DFT results

| Crystal | Space group | System | Method | Remark | Result | experiment |
|---|---|---|---|---|---|---|
| NiRh4ZnGa2 | P4/mmm | - | DFT-r2SCAN | - | magnetic moment per atom 0.28 μB/atom | - |
| tetragonal CsGdTe4 | P4/nbm | Gd-155 Moessbauer spectrometry | r2SCAN+rVV10 | - | gadolinium isomer shift δIS (rel. to source in SmPd3 matrix) 0.61 mm/s; gadolinium nuclear quadrupole coupling e²Qq 1.58 mm/s; EFG Vzz (Gd) 3.59 ×10²¹ V/m²; quadrupole asymmetry parameter for gadolinium 0.00 | - |
| orthorhombic CuMgScSe3 | Cmcm | - | r2SCAN shifted to the HSE06 gap | - | long-wavelength refractive index 2.92; optical permittivity ε_opt 8.55; n at 589 nm 3.37; birefringence Δn at long wavelengths 0.060; Δn at 589 nm 0.139; direct-transition absorption onset at α = 1 × 10⁴ cm⁻¹ 1.66 eV | - |
| monoclinic NiVO4 | C2/m | +3% uniaxial strain along [010] | DFT-PBEsol | - | magnetic moment per atom 0.00 μB/atom | - |
| CsCl-type SmCd | Pm-3m | - | DFT-r2SCAN | - | color coordinate L* 76; a* (CIELAB colour) -1; b* coordinate in CIELAB colour space 4; CIELAB chroma 4 | - |
| monoclinic C4H6O3S2 | P21/c | - | r2SCAN+rVV10 shifted to the HSE06 gap | - | long-wavelength refractive index 1.77; optical permittivity ε_opt 3.15; n at 589 nm 1.82; birefringence Δn at long wavelengths 0.245; Δn at 589 nm 0.285; Abbe's number 23 | - |
| TiCr2Ir3 | P2/c | - | DFT-r2SCAN | - | magnetic moment per atom 0.00 μB/atom | - |
| trigonal NaCaLuF6 | P3 | - | PET-MAD-S 1.6 (machine-learned potential) | - | formation energy from the elements -4.08 eV/atom | - |
| hexagonal YGaO3 | P63cm | - | DFT-r2SCAN | - | E_above_hull 38 meV per atom; cohesive energy 6.09 eV/atom; crystal density 5.58 g/cc | - |
| monoclinic AuAsF6 | C2/c | - | DFT-r2SCAN | elastically unstable | C46 1.1 GPa | - |
| Ta2Co | I4/mcm | - | anisotropic Eliashberg theory in r2SCAN | - | anisotropic Eliashberg Tc (r2SCAN) 1.7 K | superconducting temperature = 0.82 K (C16) |
| Zn4Se3S | P-43m | interstitial Se, in the growth that favours it most | r2SCAN with HSE06 band edges | - | charge-state +2 formation energy (EF at the VB maximum) 1.79 eV; charge-state +1 formation energy (EF at the VB maximum) 1.85 eV; charge-state 0 formation energy (EF at the VB maximum) 2.43 eV; charge-state -1 formation energy (EF at the VB maximum) 5.37 eV | - |
| orthorhombic La5V3O7Se6 | Pmmn | - | DFT-r2SCAN | One compound that might be among its lowest competing phases, La13V7O15Se16 (space group Cmc2_1, with 102 atoms in its primitive cell), went uncalculated, so the energy above the hull may be too low | E_above_hull 0.0 meV per atom | - |
| orthorhombic Ti3Ta2Nb3 | Immm | - | DFT-r2SCAN | - | occupation n_3d per Ti atom 2.8; occupied Ti 3d band center relative to the Fermi level -1.23 eV; occupation n_5d per Ta atom 4.1; occupied Ta 5d band center relative to the Fermi level -1.71 eV; occupation n_4d per Nb atom 4.4; occupied Nb 4d band center relative to the Fermi level -1.59 eV | - |
| monoclinic Na2Tl2MnO6 | C2/m | - | DFT-r2SCAN | - | max. atomic-sphere spin moment ms 2.56 Bohr magnetons | - |
| LaCo2B2 | I4/mmm | - | DFT-HSE06 | - | calculated electronic band gap 0.00 eV | band gap = 0 eV (metallic, no gap) |
| tetragonal LaNi12 | I4/mmm | - | DFT-r2SCAN | - | maximum on-site magnetic moment 0.75 Bohr magnetons; saturation magnetization 0.52 T; magnitude of the spin polarization at the Fermi level 70 %; E(lowest non-FM order) − E(FM) 39 meV per magnetic atom | - |
| tetragonal Ta8W | I4/mmm | neutral interstitial O atom, 27-atom cell, W-rich | optPBE-vdW | doubtful: it includes the strain energy of another functional's geometry | ΔEf -2.85 eV | - |
| orthorhombic Mg6IrPd5 | Cmmm | - | DFT-r2SCAN | - | minimum Mg–Ir interatomic distance 2.68 Å; minimum Mg–Pd interatomic distance 2.70 Å | - |
| orthorhombic Ag2BiGeSe4 | Pmn21 | - | r2SCAN+rVV10 | - | formation energy from the elements -0.16 eV/atom | - |
| Ba5Si2N6 | C2/m | - | DFT-r2SCAN | - | mean atomic volume 19.0 Å3/atom | Ba5Si2N6 (P212121): volume = 18.66 Å³/atom (diffraction) |
| Mg3MnN4 | Pmn21 | at 300 K | DFT-r2SCAN | - | lattice thermal conductivity 23 W/(m K); kL (no isotope scattering) 23 W/(m K); polycrystalline lattice thermal conductivity (100 nm grain size) 13 W/(m K); lattice thermal diffusivity 9.3 mm²/s; volumetric heat capacity at constant volume 2.47 MJ/(m³ K); mode-heat-capacity-weighted average anharmonic linewidth as a percentage of frequency 1.0 | - |
| rhombohedral CdInPSe | R3m | - | r2SCAN+rVV10 and r2SCAN | - | maximum e33 over all directions 0.17 C/m2; maximum longitudinal piezoelectric strain coefficient 2.5 pC/N; maximum shear piezoelectric charge constant 4.2 pC/N; magnitude of the hydrostatic piezoelectric strain constant 0.1 pC/N; maximum longitudinal piezoelectric voltage coefficient 24.7 mV m/N; largest squared electromechanical coupling coefficient for thickness vibration 0.3 % | - |
| monoclinic SiO2 | Cc | (110) surface plane, terminated by O over SiO, from the bulk band edges | DFT-r2SCAN | - | conduction band minimum below the vacuum level 3.58 eV | SiO2 (amorphous): surface electron affinity = 0.9 eV (300 K, approximate) |